1. rhombohedral Sb2Se3 (R-3m): r2SCAN+rVV10 volume 27 Å3/atom; vs lab value: Sb2Se3 (Pnma): volume 27.09 Å³/atom (diffraction)
2. LaWN3 (R3m): r2SCAN in-plane (ab) hole effective mass 0.64 m_0, c-axis hole effective mass 1.5 m_0